- calcium acetylide [C2/m, #12]: DFT-r2SCAN formation energy -0.13 eV per atom [measured: CaC2 (C11, I4/mmm): formation enthalpy = -59.8 kJ/mol, or -0.207 eV/atom (298 K)]
- NaNbO2F2 [Pc, #7]: r²SCAN+rVV10 lowest optical vibration at Γ 77 cm⁻¹, highest vibration at Γ, with the longitudinal shift 919 cm⁻¹
- (NS2F2)(BF4) [Imm2, #44]: r²SCAN+D4 formation energy -1.74 eV per atom
- potassium cadmium fluoride [R-3c, #167]: vdW-DF3-opt2 calculated band gap 3.24 eV
- CaEuSnCl6 [P3m1, #156]: r²SCAN+rVV10 formation energy -2.24 eV per atom
- Mn4O3F5 [Imm2, #44]: DFT-r2SCAN largest atomic moment 3.59 μB, magnetisation 0.00 T, size of the spin polarisation at Fermi level 0.0 %, lead of parallel spins over the best other order -8 meV per magnetic atom
- Ti3NbN4 [P4/mmm, #123]: GFN1-xTB (tight binding) lowest optical phonon at the zone centre (negative if imaginary) 119.5 cm⁻¹
- Ga2AlPAs2 [P3m1, #156], (0001) in-plane biaxial strain of +1%: r²SCAN+D3(BJ)-ATM static dielectric constant 11.8
- tetragonal YC2 [I4/mmm], at 6 GPa: DFT-PBEsol volume 12.9 Å³ per atom [measured: YC2 (I4/mmm) at ambient pressure: volume = 13.95 Å³/atom (diffraction)]
- NiAs-type IrSn, (10-10)-oriented surface: DFT-PBE surface energy 1.13 J/m²
- Li2MgSnSe4 [I-42m]: DFT-HSE06 calculated least direct gap 2.52 eV [measured: Li2MgSnSe4 (orthorhombic diamond-like, Pmn21): band gap = 2.62 eV (powder, 300 K, UV-vis-NIR diffuse reflectance)]
- 2H-tin(IV) sulfide: LDA (VWN) mean electron effective mass 0.36 electron masses
- lead(II) selenide [Fm-3m, #225], at the lattice parameters of BaSe: DFT-PBEsol mean distance to the nearest neighbour 3.275 Å, mean distance from the Pb site to its 6 nearest neighbours 3.275 Å
- NbNiGa [F-43m]: r²SCAN+rVV10 volume 15.4 Å³ per atom
- Li2NiCoO4 [P2/m, #10]: r²SCAN+U formation energy -1.59 eV per atom
- TaNb2InC2 [P63/mmc, #194]: DFT-r2SCAN net magnetic moment 0.00 μB per atom
- WMo2S3Se3 [Cm], sheet, 1 layer: PBE+D3(BJ) cleavage energy 0.54 J/m²
- LiTiSi [P4/nmm, #129]: isotropic Eliashberg theory in PBEsol superconducting temperature by isotropic Eliashberg theory 0.0 K
- ZnInGaSe4 [I-4, #82]: HSEsol calculated band gap 2.20 eV
- Rb2HgTe2 [Cmc21, #36]: r²SCAN, of the electrons alone, at long wavelengths birefringence 0.366, refractive index 2.518
- ordered HfS0.5Se0.5Te [Cm, #8], Cl_S center (site 2 of 2), 1 out of 4: SevenNet-0 (machine-learned potential) (remark: doubtful: it includes the strain energy of another functional's geometry) substitution energy -0.12 eV
- BiSbS3 [Pnma, #62], two-dimensional crystal, 1L: PET-MAD-S 1.6+D3(BJ) (machine-learned potential) cleavage energy 0.52 J/m²
- antifluorite disodium oxide: DFT-HSE06 calculated band gap 3.40 eV
- zinc-blende ZnO, uniaxial [110] strain of +2.4%: PBEsol on HSE06 bands with spin–orbit coupling electron mobility at 300 K (mean over directions) 314.8 cm²/(V s), electron mobility at 300 K (along the stress) 328.2 cm²/(V s), electron mobility at 300 K (across the stress, on average) 308.1 cm²/(V s) [measured: unstrained ZnO (adamantine, P63mc): electron mobility = 200 cm²/(V s) (300 K, Hall mobility)]